First-principles data

Q: What does r2SCAN give for WLuO₄Cl (P-1, no. 2) (at T = 600 K)?
A: The wavenumber below which modes carry 50% of the heat in a polycrystal with 100 nm grains is 48 cm-1 and the wavenumber below which modes carry 90% of the heat in a polycrystal with 100 nm grains is 304 cm-1.

Experimentally, TiSi2 (Fddd) has a formation enthalpy of -160 kJ/mol (mass spectrometry).
Q: What does PBEsol give for C40 TiSi₂ (P6₂22, no. 180)?
A: The E_f is -0.65 eV atom⁻¹.

Task: estimate the r2SCAN+rVV10 result for PuZnKTe₃ (Cmcm, no. 63).
Answer: opposite-spin valence band edge below the VBM 0.67 eV and energy separation between the spin-up and spin-down conduction band minima 1.09 eV

Task: estimate the r2SCAN+U result for Rb5UF9 (Cmc21).
Answer: n(F 2p) per atom summed over filled states 5.7 and occupied F 2p band center relative to the valence band maximum -4.13 eV

Task: estimate the r2SCAN result for GeAsP (P2₁, no. 4) (remark: signs depend on the cell's orientation).
Answer: SHG tensor component d14 -44.5 pm/V, SHG tensor component d16 21.3 pm/V, SHG tensor component d22 -13.5 pm/V and SHG tensor component d23 11.6 pm/V

Task: estimate the r2SCAN result for Dy₃SmLi₄S₈ (R-3m, no. 166).
Answer: m_h (∥ ab) 2.2 m0 and m_h* (∥ c) 0.45 m0

Task: estimate the r2SCAN result for CrTa₂Ti (P4/mmm, no. 123).
Answer: average volume per atom 16.1 Å3/atom

Q: What does r2SCAN give for Au₃La₂Si (Pmm2, no. 25)?
A: The C11 is 72.6 GPa, the C12 is 70.1 GPa, the C13 is 67.9 GPa, the C22 is 165 GPa, the C23 is 89.3 GPa and the C33 is 150 GPa.

Q: What does r2SCAN+rVV10 with HSE06 band edges give for a hydrogen interstitial (Hᵢ) in AlAuSe₂ (Ibam, no. 72) (remark: further charges may be stable)?
A: The (1+/1−) transition level above the valence band is 0.91 eV and the (1+/1−) transition level below the conduction band is 1.12 eV.

Task: estimate the LDA result for NiCo₂Si₃ (C2/m, no. 12) (remark: doubtful: it includes the strain energy of another functional's geometry).
Answer: E_f -0.41 eV atom⁻¹

Q: What does HSE06 give for Co₃MgLi₄O₈ (C2/m, no. 12)?
A: The computed energy band gap is 2.27 eV.

Task: estimate the r2SCAN+rVV10 result for TiN(001) deposited on Sc₂Si₂O₇(110) (remark: this method failed a lab check: a work of adhesion's change between two substrates).
Answer: interfacial work of separation 1.02 J/m², W_ad (capped at 2γ_metal) 1.02 J/m² and wetting angle 115 °

Task: estimate the r2SCAN result for AuPt₂Si₄ (R-3m, no. 166).
Answer: intensity reflection coefficient at 450 nm 47 %, intensity reflection coefficient at 550 nm 52 %, intensity reflection coefficient at 633 nm 55 % and intensity reflection coefficient at 650 nm 56 %

Q: What does r2SCAN+rVV10 give for LaZrN2 (R-3m)?
A: The average volume per atom is 14.5 Å3/atom.

Task: estimate the r2SCAN+rVV10 result for Li₂Cs₂SiS₄ (P-1, no. 2).
Answer: average Bader volume per Cs atom 37.5 Å³, average Bader volume per Li atom 3.6 Å³, average Bader volume per Si atom 5.8 Å³ and average Bader volume per S atom 36.2 Å³

Q: What does PBEsol give for InCu₈ (I4/mmm, no. 139)?
A: The electronic DOS in a window of about ±0.4 eV centered on the Fermi energy is 0.313 states/eV per atom, the G_Hill is 48.10 GPa, the Hill-averaged Young's modulus is 130.3 GPa, the elastic tensor component C11 is 231.6 GPa, the elastic tensor component C12 is 86.77 GPa and the elastic tensor component C13 is 131.2 GPa.

Task: estimate the r2SCAN result for BiNaO₂ (C2/c, no. 15).
Answer: static dielectric constant 17.8

Q: What does RS-DDH give for CsYO₂ (P6₃/mmc, no. 194)?
A: The computed energy band gap is 3.11 eV.

Q: What does r2SCAN + spin-orbit coupling give for Cu₂La₂O₂TeSe (P4mm, no. 99)?
A: The undoped thermopower S at 900 K with relaxation time inversely proportional to the DOS is -281 uV/K.

Q: What does r2SCAN+rVV10 give for amorphous Si58Ca37Al5 oxynitride with 44% N (remark: a learned potential made the glass)?
A: The glass-limit thermal conductivity at 300 K from Cahill's formula is 1.2 W m-1 K-1, the high-temperature minimum thermal conductivity (Cahill model) is 1.5 W m-1 K-1, the P-wave velocity V_P is 6.93 km/s and the transverse sound velocity is 3.86 km/s.

Task: estimate the r2SCAN+SOC result for Al₂CuO₄ (Fd-3m, no. 227).
Answer: electronic DOS in a window of about ±0.4 eV centered on the Fermi energy 0.424 states/eV per atom, largest on-site spin moment 0.662 μ_B and maximum absolute site-resolved orbital moment m_orb 0.134 μ_B

Q: What does PBEsol give for InCsF₃ (Fm-3m, no. 225)?
A: The average volume per atom is 20.4 Å3/atom.

Task: estimate the r2SCAN+U+rVV10 result for WSCl4 (P-1).
Answer: zz component of the W electric-field-gradient tensor in its principal axis system 13.4 ×10²¹ V/m², EFG asymmetry (W) 0.63, zz component of the S electric-field-gradient tensor in its principal axis system -5.41 ×10²¹ V/m², EFG asymmetry (S) 0.48, modulus of the sulfur nuclear quadrupole coupling e²Qq/h 9.09 MHz and highest NQR transition frequency for S 4.71 MHz

Task: estimate the r2SCAN with HSE06 band edges result for the arsenic vacancy (V_As) in Mg₂Si₂As₃P (C2, no. 5) (2a position with (x, y, z) = (0, 0.7, 0)).
Answer: unpaired electron count at charge +3 0.00, unpaired electron count at charge +2 1, unpaired electron count at charge +1 0.00, unpaired electron count at charge 0 1 and unpaired electron count at charge -1 0.00

Q: What does r2SCAN give for the Mössbauer hyperfine parameters of 119Sn in SnPd₆Mn₂ (P-1, no. 2)?
A: The Sn isomer shift δ (vs. CaSnO₃ or SnO₂) is 1.44 mm/s, the Sn Mössbauer ΔE_Q is 0.34 mm/s, the zz component of the Sn electric-field-gradient tensor in its principal axis system is -3.94 ×10²¹ V/m² and the EFG asymmetry (Sn) is 0.54.

Q: What does r2SCAN give for NbGaBa₂O₆ (Fm-3m, no. 225)?
A: The shear elastic modulus is 92.2 GPa, the Young's modulus is 234 GPa, the Poisson's ratio is 0.27, the density ρ is 6.76 g/cm3, the B is 169 GPa and the universal elastic anisotropy index is 0.48.

Task: estimate the r2SCAN+rVV10 with HSE06 band edges result for a ZrSiSe contact to MoTe₂ monolayer (remark: this method failed a lab check: a barrier's change between two contacts, against spectra).
Answer: electron injection barrier 1.14 eV and hole injection barrier 0.231 eV

Q: What does r2SCAN give for CuRhBa (P-6m2, no. 187)?
A: The electronic DOS at the Fermi energy is 0.27 per eV per atom.

Q: What does r2SCAN give for IrFe₂V (P4/mmm, no. 123)?
A: The density ρ is 11.5 g/cm3.

Q: What does r2SCAN give for Rh₄Ni₃W (Pmma, no. 51)?
A: The total DOS at the Fermi energy calculated with SOC is 1.03 per eV per atom and the cohesive energy with SOC is 5.35 eV atom⁻¹.

Q: What does r2SCAN give for Co₄LaB₄ (P4₂/n, no. 86)?
A: The C16 is 15.7 GPa.

Task: estimate the r2SCAN result for Rh₃Y₂La₂ (I2₁3, no. 199).
Answer: shear elastic modulus 25 GPa and Young's modulus 66 GPa